1. Fr$_{4}$ZrSe$_{4}$ in I$\bar{4}$2m, tetragonal: r2SCAN+rVV10 atomic volume 43.9 Å³/atom
2. Ag$_{6}$IrF$_{12}$ in R$\bar{3}$, rhombohedral: r²SCAN Fermi-level DOS projected onto Ag 4d orbitals (per eV per Ag atom) 0.48, Fermi-level DOS projected onto Ir 5d orbitals (per eV per Ir atom) 2.12, Fermi-level DOS projected onto F 2p orbitals (per eV per F atom) 0.18
3. orthorhombic BaSiO$_{3}$ (001)/chalcopyrite CaGeN$_{2}$ (101) junction: r2SCAN+rVV10 with HSE06 band edges VBO (film − the substrate) -2.44 eV, CBO (film − the substrate) 0.01 eV
4. LiLaBiH in P4/nmm: HSE computed minimum direct band gap 0.52 eV, bandgap calculated with spin–orbit coupling (SOC) 0.12 eV, computed spin-orbit-corrected direct band-gap energy 0.15 eV
5. quartz-type BAsO4 in P3121: r²SCAN bulk elastic modulus 87 GPa; vs experimental value: BAsO4 (I-4): bulk modulus = 49 GPa (powder, high-pressure X-ray diffraction)
6. Sr$_{2}$Sb$_{3}$ in P2$_{1}$/c, monoclinic: r2SCAN+rVV10 minimum Sb–Sb interatomic distance 2.89 Å, NN Sr–Sb separation 3.33 Å
7. Mg$_{2}$AuGa$_{2}$ in C2/m, monoclinic: r²SCAN N(E$_{F}$) including spin-orbit coupling 0.29 per eV per atom
8. Ca7Pb6La2Ge6Si3O34 in Pm: DD-RSH-CAM with spin-orbit coupling computed energy by which the lowest direct gap exceeds the band gap with the DD-RSH-CAM functional 0.02 eV
9. GaRhO$_{3}$ in R$\bar{3}$, rhombohedral: r²SCAN static dielectric constant 13.4
10. rock-salt CaO in Fm-3m: r²SCAN frequency of the strongest IR mode 284 1/cm, absolute infrared intensity of the most intense band 1385 km/mol, sum of IR intensities 1385 km/mol, largest ω$_{LO}$ among the polar modes 566 1/cm; vs experimental value: zone-centre LO phonon = 577 cm⁻¹
11. EuZrSe$_{3}$ in Pnma, orthorhombic, 151Eu Mössbauer spectrum: r²SCAN δ(Eu) relative to EuF$_{3}$ -12.0 mm/s, nuclear quadrupole coupling constant of europium -4.34 mm/s, EFG V$_{zz}$ (Eu) -3.46 ×10²¹ V/m², Eu quadrupolar asymmetry parameter η$_{Q}$ 0.30
12. InAlS$_{3}$ in Cmc2$_{1}$, orthorhombic: r2SCAN+rVV10 and r2SCAN 11 component of the elastic stiffness tensor in Voigt notation 119 GPa, 12 component of the elastic stiffness tensor in Voigt notation 20.7 GPa, 13 component of the elastic stiffness tensor in Voigt notation 32.6 GPa, 22 component of the elastic stiffness tensor in Voigt notation 39.4 GPa, 23 component of the elastic stiffness tensor in Voigt notation 12.4 GPa, 33 component of the elastic stiffness tensor in Voigt notation 126 GPa
13. SrTiOsO$_{6}$ in C2, monoclinic: r²SCAN θ$_{CW}$ 7.7 K
14. Sm$_{3}$Au$_{3}$Bi$_{4}$ in I$\bar{4}$3d, cubic, evaluated at temperature T = 600 K: r2SCAN+rVV10 median phonon group velocity (heat-carrying modes) 1.6 km/s
15. CaZrIr in P4/nmm, tetragonal: r²SCAN density of states at the Fermi energy 1.20 per eV per atom
16. CoNiCu$_{8}$ in P2/m, monoclinic: r²SCAN atomic volume 11.3 Å³/atom